Simulation summary

Crystal, Symmetry, System, Theory, Remark, Result, lab value
HgSO4, P-42c, -, HSE06+D3, -, cell volume per atom 15.8 Å³ per atom, HgSO4 (Pmn21): volume 12.59 Å³/atom (diffraction)
CaCN2, R-3m, +3% axial strain in the [0001] direction, HSE06@PBE, -, calculated energy gap 5.00 eV, -
LaCuOSe, P4/nmm, -, PBE, -, cell volume per atom 18.4 Å³ per atom, volume 18.19 Å³/atom (diffraction)
Y2Cu2In, P4/mbm, -, "a learned potential, quasi-harmonic to first order, on a structure that the potential relaxed and DFT didn't", -, direction-averaged linear CTE at 300 K (MLIP) 12.8 ppm/K; average coefficient of linear thermal expansion between 300 and 1000 K from a machine-learned interatomic potential 13.1 ppm/K; MLIP-predicted mode-averaged Gruneisen parameter at T = 300 K 1.56; constant-volume temperature derivative of pressure at 300 K from a machine-learned force field 2.98 MPa/K; lattice thermal expansion coefficient (1/a)(da/dT) at 300 K with an ML potential 14.7 ppm/K; coefficient of thermal expansion in the b direction at 300 K calculated with a machine learning interatomic potential 14.7 ppm/K, -
Ti3NbC2F4, Pm, -, "the learned potential PET-MAD, at its own relaxed structure and not DFT's", -, "equilibrium volume predicted by a machine-learned interatomic potential 11.60 Å³ per atom; ML-potential energy of formation for structures optimised with the same potential -2.325 eV atom⁻¹; ML-potential decomposition energy (negative if stable, all structures relaxed with the same potential) 39 meV/atom", -
BGa2AlN4, P-42m, -, PBEsol, -, lowest Γ-point phonon frequency excluding acoustic modes (imaginary reported as negative) 199.7 1/cm; mean electronic dielectric constant ε∞ 5.501; orientation-averaged phonon thermal conductivity at 300 K 83.09 W m-1 K-1; phonon thermal conductivity κph in the plane normal to c at 300 K 88.72 W m-1 K-1; lattice thermal conductivity in the c direction at 300 K 71.84 W m-1 K-1; average lattice thermal conductivity of the isotopically pure crystal at 300 K 90.31 W m-1 K-1, -
PbGe3Se4, Pm, -, optB86b-vdW, -, net magnetic moment μ 0.00 Bohr magnetons per atom, -
SmMnCoSi2, I-4m2, -, PBEsol, -, bulk elastic modulus 140 GPa, -
BeMoO4, F-43m, -, r2SCAN, -, θD^el 431.3 K, -
Li2MnSiO4, Fmm2, "(100) biaxial strain, ε = +1%", PBE0, -, calculated energy gap 4.98 eV, -
Cu2MgTiO4, P2/m, ISPIN = 1, r2SCAN, -, calculated direct gap Eg^dir 1.13 eV, -
Li2TaNbO6, Amm2, "(010) surface, thickness t = 13.1 Å", HSE06@PBE, -, surface ionization potential (IP) 8.87 eV, -
wurtzite SiC, -, -, PBEsol, without LO-TO splitting, highest-frequency Γ mode without LO–TO splitting 827 1/cm, "SiC (3-layer polytype, F-43m): highest zone-centre phonon 795 cm⁻¹ (Raman)"
YBiTe3, R3m, -, optB86b-vdW, -, calculated density 6.64 g cm⁻³; energy above the lowest-energy combination of other phases 18 meV/atom, "YBiTe3 (Bi2Te2S type, R-3m): density 6.78 g/cm³ (directly measured density)"
HfTi3C4, Pm-3m, -, PBEsol, -, bulk elastic modulus 259 GPa, -
ordered Ge0.375Si0.625, P-4m2, -, HSE06@PBE, -, calculated lowest direct band-gap energy E_dir 1.165 eV, -
NiCu2In, F-43m, on the lattice of NiCu2Al, PBE, -, electronic density of states near the Fermi level (within about 0.2 eV) 0.379 states/eV per atom; mean magnitude of the group velocity on the Fermi surface 8.815 10⁵ m/s; largest on-site spin moment 0.000 μB, -
In3PAs2, Pmm2, "(001) biaxial strain, ε = -1%", r2SCAN, -, calculated energy gap 0.36 eV, "unstrained In3PAs2 (alloy, F-43m): band gap 0.7 eV (0 K, transmission edge and photoluminescence)"
TiLi2Al, Fm-3m, -, MACE-MPA-0 (machine-learned potential), -, lowest Γ-point phonon frequency excluding acoustic modes (imaginary reported as negative) 199.1 1/cm, -
ZrRe2, P63/mmc, "(10-10) surface, 13.7 Å film", r2SCAN, -, workfunction 3.88 eV, -
ordered Ge0.5Si0.5O2, Cmmm, "(010) surface, thickness t = 12.3 Å", PBE0@PBE, -, calculated lowest direct band-gap energy E_dir 5.018 eV, -
chalcopyrite-type CuFeSe2, -, -, r2SCAN, -, effective hole mass mh* along the direction of largest mass 1.37 m0; VB1–VB2 splitting at the VBM 0.09 eV; smallest splitting between the lowest and next conduction bands near the conduction band minimum 0.06 eV; minimum energy spacing between the highest and second-highest valence bands near the band edge 0.01 eV, -
Na4Mg3ZnAs4, I-42m, -, PBEsol, -, calculated energy gap 0.82 eV, -
Ti2Cu5In, P4/mmm, -, r2SCAN, -, maximum magnetic moment on an individual atom 0.57 μB; magnetisation μ0M 0.20 T; magnitude of the spin polarization at the Fermi level 22 %; ferromagnetic stabilization energy relative to the lowest competing magnetic order 11.4 meV per magnetic atom, -
Mg2TaN3, C2/m, -, "r2SCAN with independent particles and HSE06's gap, where absorption reaches 1 per μm", "by direct transitions alone, 1.08 eV above the indirect gap", optical absorption edge taken at α = 1 μm⁻¹ 3.23 eV, -
Pd3H4, Pm-3m, -, r2SCAN, -, cell volume per atom 8.7 Å³ per atom, -
Ag2CdGa2S5, P21, -, r2SCAN, -, net magnetic moment μ 0.00 Bohr magnetons per atom, -
CsCuO, Cmcm, -, "r2SCAN, averaged at 300 K", -, average hole effective mass 0.995 m0, -
PbPd4Te3, Imm2, -, r2SCAN, -, calculated density 9.63 g cm⁻³; energy above the lowest-energy combination of other phases 34 meV/atom; cohesive energy (E_coh) 3.63 eV atom⁻¹; electronic DOS g(EF) 0.55 per eV per atom, -
Ag3PbSeI3, R3m, -, r2SCAN, -, formation enthalpy -0.37 eV atom⁻¹, -
Li2BaMg(PO4)2, P-3, -, HSE06, -, calculated direct gap Eg^dir 7.92 eV; calculated density 3.88 g cm⁻³; energy above the lowest-energy combination of other phases 7 meV/atom, -
ordered Ga0.5Al0.5N, P4/mmm, -, LDA, -, formation enthalpy -0.95 eV atom⁻¹, -